{"formula": "Sc6TiSe8", "sg": "Fm-3m", "xc": "r2SCAN", "states at the Fermi level per eV per atom of its element (Sc 3d)": 0.63, "states at the Fermi level per eV per atom of its element (Ti 3d)": 1.52, "states at the Fermi level per eV per atom of its element (Se 4p)": 0.051}
{"formula": "Sc2Pt2Zn15", "sg": "R-3m", "xc": "r2SCAN", "states at Fermi level with spin-orbit coupling [per eV per atom]": 0.41, "cohesive energy with spin-orbit coupling [eV/atom]": 2.45}
{"formula": "ScSiO2N", "sg": "P63cm", "xc": "r2SCAN", "density [g/cm³]": 4.07, "cohesive energy [eV/atom]": 6.54}
{"formula": "Sc2Pd8Te", "sg": "P4/mmm", "xc": "r2SCAN", "wavelength (dip in reflectance) [nm]": 480, "reflectance (dip in reflectance) [%]": 54}
{"formula": "Ga7P6Sb", "sg": "Cm", "xc": "BEEF-vdW", "remark": "doubtful", "electron effective mass [m_e]": 0.22}
{"formula": "ZrMo2O8", "sg": "C2/m", "case": "point defect O_i, growth conditions most conducive to defect formation", "xc": "r²SCAN+rVV10 with HSE06 band edges", "formation energy with Fermi level at valence band top (charge -2) [eV]": 7.63}
{"formula": "SrSeO3", "sg": "P21/m", "case": "point defect v_O, site multiplicity 2, Wyckoff letter e, coordinates 0.83 0.25 0.89", "xc": "r²SCAN with HSE06 band edges", "remark": "further charges may be stable", "emission width at 300 K (electron capture at charge +1) [eV]": 0.65}
{"formula": "Ba2PtSn", "sg": "P21/m", "xc": "r2SCAN", "colour CIELAB (L*)": 69, "colour CIELAB (a*)": -1, "colour CIELAB (b*)": 1, "colour CIELAB (C*)": 1}
{"formula": "ordered GeSe0.25S0.75", "sg": "Pm", "xc": "GW (G0W0 from r²SCAN)", "calculated least direct gap [eV]": 1.33, "quasiparticle weight at valence top": 0.76, "quasiparticle weight at conduction bottom": 0.77, "calculated band gap with spin-orbit coupling [eV]": 1.26, "calculated least direct gap with spin-orbit coupling [eV]": 1.31}
{"formula": "C12H22Au2Cl6F4P2", "sg": "C2/m", "xc": "r²SCAN+rVV10", "mean Bader charge (Au) [e]": 0.13, "mean Bader charge (C) [e]": 0.02, "mean Bader charge (P) [e]": 1.52, "mean Bader charge (H) [e]": 0.06, "mean Bader charge (Cl) [e]": -0.35, "mean Bader charge (F) [e]": -0.67}
{"formula": "KSbS2", "sg": "C2/c", "xc": "r²SCAN+rVV10", "remark": "without LO-TO splitting", "highest zone-center phonon [cm-1]": 331}
{"formula": "Zn3BeSe4", "sg": "I-42m", "case": "point defect v_Be", "xc": "HSE06", "transition level above valence band (0/-1) [eV]": 0.73, "transition level below conduction band (0/-1) [eV]": 2.25, "transition level above valence band (-1/-2) [eV]": 0.95, "transition level below conduction band (-1/-2) [eV]": 2.03}
{"formula": "CaLu2O4", "sg": "Pnma", "xc": "r2SCAN", "remark": "without LO-TO splitting", "highest zone-center phonon [cm-1]": 663}
{"formula": "P-4m2 InGaAs2(100) [zincblende (110)] on F-43m CdS(110)", "xc": "r²SCAN+rVV10 with HSE06 band edges", "remark": "not checked against measurements", "valence offset (film less substrate) [eV]": 1.44, "conduction offset (film less substrate) [eV]": -0.11}
{"formula": "Dy3FeGe3", "sg": "C2/m", "case": "partner: Mg(0001), face: (0 0 1)", "xc": "r²SCAN+rVV10", "work of adhesion to Mg(0001) by r2SCAN+rVV10 [J/m²]": 1.53, "wetting ratio with Mg(0001) by r2SCAN+rVV10": 1.081}
{"formula": "FrICl2", "sg": "R-3m", "xc": "r²SCAN+rVV10", "electrons per atom (filled shells, I 5p)": 4.8, "band centre from the valence band top (filled shells, I 5p) [eV]": -1.76, "electrons per atom (filled shells, Cl 3p)": 5.5, "band centre from the valence band top (filled shells, Cl 3p) [eV]": -2.13}
{"formula": "TiMoTe4", "sg": "P-3m1", "case": "I substituting for Te (site 1 of 4), 1 in 24", "xc": "r²SCAN+rVV10", "lattice constant a [Å]": 3.641, "mean distance from the doped site to its 3 nearest neighbours [Å]": 2.829, "change in volume per atom [%]": 0.229}
{"formula": "Al3B3As4Sb2", "sg": "P3m1", "case": "+1.5% biaxial strain in the (0001) plane, other dimensions held", "xc": "r2SCAN", "lowest optical phonon at the zone centre (negative if imaginary) [cm⁻¹]": 44.70}
{"formula": "BaHfAs2O8", "sg": "C2/m", "xc": "G0W0+BSE", "binding energy of the lowest direct exciton [eV]": 1.496, "energy of the lowest bright exciton [eV]": 5.823, "refractive index at 589 nm with excitons": 1.742}
{"formula": "Zn3Ti2O7", "sg": "Cmc21", "case": "electron carriers", "xc": "HSE06 + SOC", "Seebeck coefficient at 600 K (doping 1e+18 per cm³) [μV/K]": -798, "Seebeck coefficient at 600 K (doping 1e+19 per cm³) [μV/K]": -600, "Seebeck coefficient at 600 K (doping 1e+20 per cm³) [μV/K]": -403, "Seebeck coefficient at 600 K (doping 1e+21 per cm³) [μV/K]": -217}
{"formula": "Fr3LuF6", "sg": "I4/m", "xc": "r2SCAN", "electrons per atom (filled shells, Lu 5d)": 1.0, "band centre from the valence band top (filled shells, Lu 5d) [eV]": -2.38, "electrons per atom (filled shells, Lu 4f)": 14, "band centre from the valence band top (filled shells, Lu 4f) [eV]": -0.30, "electrons per atom (filled shells, F 2p)": 5.7, "band centre from the valence band top (filled shells, F 2p) [eV]": -1.82}
{"formula": "h-BN", "xc": "vdW-DF3-opt2", "lowest optical phonon at the zone centre (negative if imaginary) [cm⁻¹]": 51.82}
{"formula": "HfOSe", "sg": "P213", "xc": "r2SCAN", "mean Bader basin volume (Hf) [Å³]": 11.5, "mean Bader basin volume (O) [Å³]": 12.1, "mean Bader basin volume (Se) [Å³]": 25.4}
{"formula": "KAu(IO3)4", "sg": "C2", "case": "point defect Cl_O, 4c (0.12, 0.82, 0.4)", "xc": "r²SCAN with HSE06 band edges", "zero phonon line (hole capture at charge 0) [eV]": 2.62, "relaxation energy (hole capture at charge 0) [eV]": 1.49, "mean phonon energy (hole capture at charge 0) [meV]": 32, "lower bound on the Huang Rhys factor (hole capture at charge 0)": 46.8, "classical barrier to nonradiative capture (hole capture at charge 0) [eV]": 0.22, "emission peak if radiative (hole capture at charge 0) [eV]": 1.14}
{"formula": "triclinic KGdMo2O8", "xc": "r2SCAN", "bulk over shear modulus": 1.86, "longitudinal sound speed [km/s]": 4.23, "transverse sound speed [km/s]": 2.37, "mean sound speed [km/s]": 2.63, "Debye temperature [K]": 322, "minimum lattice thermal conductivity [W/(m K)]": 0.84}
{"formula": "MoCrAs3", "sg": "C2/m", "xc": "r2SCAN", "field gradient Vzz (Mo) [×10²¹ V/m²]": 5.04, "field gradient's asymmetry (Mo)": 0.49, "quadrupole coupling size (Mo) [MHz]": 2.68, "highest NQR line (Mo) [MHz]": 0.771, "field gradient Vzz (Cr) [×10²¹ V/m²]": -3.52, "field gradient's asymmetry (Cr)": 0.36}
{"formula": "ScNiZn11", "sg": "C2/m", "xc": "r2SCAN", "wavelength (dip in reflectance) [nm]": 540, "reflectance (dip in reflectance) [%]": 55}
{"formula": "Zr2Si(101)", "sg": "I4/mcm", "case": "Zr termination above Si", "xc": "r2SCAN", "tensile surface stress averaged over directions [N/m]": 1.9}
{"formula": "Pt12Cu3Al", "sg": "P4/mmm", "xc": "r2SCAN", "volume [Å³/atom]": 14.5}
{"formula": "Sr2LaAlO5", "sg": "Pbcm", "xc": "an estimate of Ce³⁺'s light (r²SCAN+U ΔSCF and a learned potential's force constants, scaled to measurement)", "estimated energy of Ce³⁺'s 5d-4f emission [eV]": 2.57}
{"formula": "Zr3Cu", "sg": "Cmcm", "xc": "r2SCAN", "nearest neighbours (Zr–Cu) [Å]": 2.71}
{"formula": "Ba2Mg4AgGe3", "sg": "P-4m2", "xc": "r2SCAN", "plasma frequency [eV]": 3.04, "rms Fermi velocity [×10⁵ m/s]": 6.71, "resistivity times mean free path [×10⁻¹⁶ Ω m²]": 42.2, "lowest plasma frequency [eV]": 1.35, "highest plasma frequency [eV]": 3.60, "resistivity times mean free path along best axis [×10⁻¹⁶ Ω m²]": 30.8}